First-principles data

crystal & space group & system & theory & remark & result & experiment \\
\hline
Li3V(PO4)2 & C2/m & - & r2SCAN+U & - & ΔE_f -2.6 eV/atom & - \\
Zn₁₂Au₇Ca₂ & P6̄ & - & r²SCAN & - & total DOS at the Fermi energy calculated with SOC 0.34 per eV per atom & - \\
Ga₃Cu₃SiSe₈ & P4̄ & substitutional P impurity at the Si site (P_Si) & r2SCAN with HSE06 band edges & - & zero-phonon energy for hole capture at a centre of charge 0 1.14 eV; relaxation energy E_rel (hole capture, initial charge 0) 0.42 eV; mean phonon energy of the q → q + 1 hole-capture transition with q = 0 16 meV; Huang–Rhys factor (lower bound) for hole capture in the 0 charge state 26.3; classical hole capture barrier (q = 0) 0.30 eV; emission peak energy for radiative hole capture in charge state 0 0.72 eV & - \\
tolovkite (IrSbS) & - & - & r²SCAN & - & largest component of the Pockels tensor 0.46 pm/V; max. electro-optic FOM (n³r) 25.7 pm/V; maximum electro-optic figure of merit n³r/ε (ε along the field) 1.37 pm/V; refractive index 3.813 & - \\
IrSn₁₆Ca₇O₃₂ & P1 & - & r²SCAN & the magnetic order is undecided & maximum local moment m_max 0.49 μ_B; saturation magnetic polarisation J_s 0.01 T; lowest energy among non-FM spin configurations, referenced to FM 0.0 meV per magnetic atom & - \\
Al₃Cr₂V₄C₃ & C2/c & - & r²SCAN & - & C11 348 GPa; C12 66.1 GPa; C13 85.7 GPa; C22 343 GPa; C23 89.9 GPa; C33 309 GPa & - \\
HfNi & P31m & - & r²SCAN & - & ΔE_f -0.4 eV/atom & HfNi (Cmcm): formation enthalpy -96.7 kJ/mol (by direct synthesis calorimetry) \\
YScSe3 & C2/m & - & r2SCAN+rVV10 & - & average QTAIM atomic volume of Y 14.8 Å3; average QTAIM atomic volume of Sc 10.9 Å3; average QTAIM atomic volume of Se 34.5 Å3 & - \\
Gd3BiRh4O14 & R-3m & - & r²SCAN & - & magnitude of the Bi quadrupole coupling constant 85.1 MHz; highest ν_NQR(Bi) 14.2 MHz & - \\
CuNa₂KO₂ & I4mm & - & r²SCAN & signs depend on the cell's orientation & r33 (ionic) -1.52 pm/V; r51 (ionic) 0.24 pm/V; r13 (ionic) -0.26 pm/V & - \\
Ga₃Co₂Ca₂ & C2/m & - & r²SCAN & - & computed band-gap energy 0.0 eV & - \\
Pt₁₅CuSe₁₆ & Fmmm & - & r²SCAN & - & density ρ 10.20 g/cm3; energy relative to competing phases 33 meV per atom; E_coh per atom 4.41 eV/atom & - \\
Ti₆CuCo₅ & Cmmm & -2% biaxial strain parallel to (100) & r²SCAN & - & density of states within about 0.4 eV of the Fermi energy 0.699 states/eV per atom; spin polarization P close to the Fermi level 45.17 %; highest spin magnetic moment among all atomic sites 1.388 μ_B & - \\
Pt₂FeMo & P4/mmm & - & r²SCAN & - & Poisson's ratio (Voigt–Reuss–Hill average) 0.278; polycrystalline longitudinal sound velocity 5.200 km s⁻¹; polycrystalline transverse sound velocity 2.884 km s⁻¹; θ_D from elastic constants 391.9 K & - \\
ScSr₂O₃Cl & P4/nmm & - & r²SCAN & without LO-TO splitting & top zone-centre optical mode 660 1/cm & - \\
amorphous Al₂O₃–largely disordered Ba₃Be interface, with 4.5 O/nm² at the interface & - & - & r2SCAN with HSE06 band edges & a learned potential made the glass; doubtful & Schottky barrier height for holes 5.206 eV & - \\
TcW₄ & I4/m & - & revTPSS & - & magnetic moment per atom 0.0 μB per atom & - \\
Ca3HfZr2N6 & C2/m & - & r²SCAN & - & hole Fröhlich coupling constant 1.04; hole polaron binding energy 74 meV; hole polaron effective mass 0.63 m₀; mean LO phonon frequency ω_LO 71 meV & - \\
InZnNS & Pmn2₁ & - & r2SCAN+rVV10 & - & ΔE_f -0.5 eV/atom & - \\
SnRbBr₂Cl & Pnma & - & HSE & - & computed E_g^dir 1.78 eV; computed band gap in the presence of spin-orbit coupling 1.57 eV; density ρ 3.68 g/cm3; energy relative to competing phases 9 meV per atom & - \\
SnZnF₆ & R3̄ & - & r²SCAN & - & hole self-trapping energy 1.14 eV & - \\
PdLaAs(101̄2) slab & P6₃/mmc & top layer PdAs, then 2 La & r²SCAN & - & vacuum work function 3.3 eV & - \\
C₉H₁₄Cl₃HgN & Ama2 & - & HSE & - & computed band-gap energy 4.4 eV & - \\
Ga₂TeS₂ & I4₁md & substitutional F impurity at the S site (F_S), at the allowed chemical potentials that minimize its formation energy & r2SCAN+rVV10 with HSE06 band edges & - & formation energy for E_F in the middle of the band gap 1.59 eV & - \\